Computed values

DFT (PBEsol) predicts that Al3As5Ga2 (Cm, No. 8) has a lowest zone-center optical phonon frequency (negative if imaginary) of 69.07 cm^-1.

hybrid DFT (HSE06) predicts that AgBaZn2 (R3m, No. 160) has a lowest zone-center optical phonon frequency (negative if imaginary) of 47.94 cm^-1.

LC-ωPBE gives Ga2N4ScY (P4mm, No. 99) (at the lattice parameters of YScIn2N4) (remark: doubtful: this method may have relaxed the cell to another structure than the given one) a lowest zone-center optical phonon frequency (negative if imaginary) of -281.9 cm^-1.

DFT (r2SCAN) predicts that beta-Ga2Se3 (Cc) (+1.5% biaxial strain in the (010) plane) has a lowest zone-center optical phonon frequency (negative if imaginary) of 56.26 cm^-1, a mean electronic dielectric constant ε_∞ of 6.902 and a static refractive index n(0) averaged over directions of 2.627. In the lab, unstrained Ga2Se3 (F-43m) shows a refractive index of 2.7 (Wemple-DiDomenico fit to the index from reflectance below the gap). In the lab, unstrained Ga2Se3 (phase not stated) shows an electronic permittivity of 8.9.

DFT (PBEsol) gives Co2RuW (I-4m2, No. 119) a lowest zone-center optical phonon frequency (negative if imaginary) of 160.8 cm^-1.

DFT (r2SCAN) predicts that kotulskite (PdTe) has a lowest zone-center optical phonon frequency (negative if imaginary) of 72.82 cm^-1.

DFT (PBEsol) predicts that Ge2HfTa2Zr (I4mm, No. 107) ([110] axis strained uniaxially by +0.5%) has a lowest zone-center optical phonon frequency (negative if imaginary) of 98.36 cm^-1.

hybrid DFT (HSE06) gives BiGa2Nb4Rh4Sb (I-4, No. 82) a lowest zone-center optical phonon frequency (negative if imaginary) of 97.62 cm^-1.

DFT (PBEsol) gives PSi2Zr6 (P-62m, No. 189) a lowest zone-center optical phonon frequency (negative if imaginary) of 123.3 cm^-1, a phonon-induced electrical resistivity parallel to the basal plane at 300 K of 57.71 μΩ-cm, a c-axis electron-phonon resistivity at 300 K of 14.45 μΩ-cm, an electron-phonon coupling constant λ of 0.150 and an electron mean free path (EMFP) at 300 K of 12.01 nm.

DFT (r2SCAN) predicts that AsGaSSe3 (P1, No. 1) (at the lattice parameters of GaPSSe3) has a lowest zone-center optical phonon frequency (negative if imaginary) of 55.28 cm^-1, a mean electronic dielectric constant ε_∞ of 6.932 and a static refractive index n(0) averaged over directions of 2.633.

DFT (PBEsol) gives O6SrTa2 (C2/m, No. 12) ([100]–[010] shear strain: +2.4%) a lowest zone-center optical phonon frequency (negative if imaginary) of 102.1 cm^-1, a mean electronic dielectric constant ε_∞ of 3.895 and a static refractive index n(0) averaged over directions of 1.974.

DFT (PBEsol) gives Ir4N (Pm-3m) a lowest zone-center optical phonon frequency (negative if imaginary) of -339.1 cm^-1.

rVV10 predicts that TiWS2Te2 (P-6m2) (+2% uniaxial strain along [11-20]) has a lowest zone-center optical phonon frequency (negative if imaginary) of 29.59 cm^-1.

DFT (r2SCAN) predicts that F6MgRh (R-3, No. 148) has a lowest zone-center optical phonon frequency (negative if imaginary) of 134.8 cm^-1.

MACE-MPA-0 (machine-learned potential) predicts that CaCoP2Rh (I-4m2, No. 119) ([110]–[001] shear strain: +1.5%) has a lowest zone-center optical phonon frequency (negative if imaginary) of 115.1 cm^-1.

DFT (PBEsol) predicts that Na2NiO4Zn (P2/m, No. 10) ([100] axis strained uniaxially by +1.2%) has a lowest zone-center optical phonon frequency (negative if imaginary) of 121.1 cm^-1.